KLiS (P4/nmm); PET-OMAD-S (machine-learned potential); elastic constant C44: 16.11 GPa; highest zone-centre vibration of the computed cell: 403.9 cm⁻¹; Poisson's ratio (Hill average): 0.242; longitudinal speed of sound in a polycrystal: 5.079 km/s; transverse speed of sound in a polycrystal: 2.964 km/s; elastic Debye temperature: 354.9 K
Sn3GeSi2N8 (Pm); GLLB-SC (remark: doubtful); hole mass (harmonic mean over directions): 1.944 m_e
gallium arsenide, -1.5% (111) biaxial strain; PBEsol (remark: without LO-TO splitting); highest zone-center phonon: 277 cm-1 [experiment: unstrained GaAs (F-43m): highest zone-centre phonon = 269 cm⁻¹ (far-infrared ellipsometry)]
neodymium orthoferrite (NdFeO3); r²SCAN+U (remark: 4f moments left out); largest atomic moment: 3.93 μB; magnetisation: 0.00 T; lead of parallel spins over the best other order: -227 meV per magnetic atom [experiment: ordered moment = 4.57 μB (for Fe, 43 K), saturation magnetisation = 0.00616 T (orthoferrite (perovskite), 298 K, weak net moment of canted antiferromagnet)]
Ta2SiS2, two-dimensional crystal, bilayer, 0° twist, S atop Ta; PBE+D3(BJ); binding energy of the two layers: 0.522 J/m²
Ni2Mo3O8 (P6_3mc), compare: mixture; PBEsol; band gap in PBEsol: 0.08 eV [experiment: band gap = 1.7 eV (polar hexagonal A2Mo3O8 (kamiokite type), single crystal, optical transmittance)]
HfCoGe (Pnma); PBEsol+DMFT at 600 K with a fixed double counting; magnetic ions' share of the states at the poorer edge of the gap by DMFT, taken as 0 if there is no gap or a wide band sets it: 0.0 %; mean lasting moment of the Co atoms by DMFT: 0.3 μB
cubic boron phosphide; HSE03; calculated smallest direct gap: 4.155 eV [experiment: BP (F-43m): smallest direct gap = 4.25 eV (film, photo- and electroreflectance)]
Ga2AlP2As (Cm); vdW-DF; formation energy: -0.52 eV/atom
elpasolite Rb2NaLuF6; DD-r²SCANH with spin-orbit coupling; excess of the least direct gap over the band gap by DD-r2SCANH: 0.00 eV
K-dawsonite (potassium aluminum carbonate hydroxide); r²SCAN+rVV10; volume: 10.3 Å³/atom
NdAg6As (Cmcm), ISPIN = 1; r²SCAN; formation energy: -0.34 eV/atom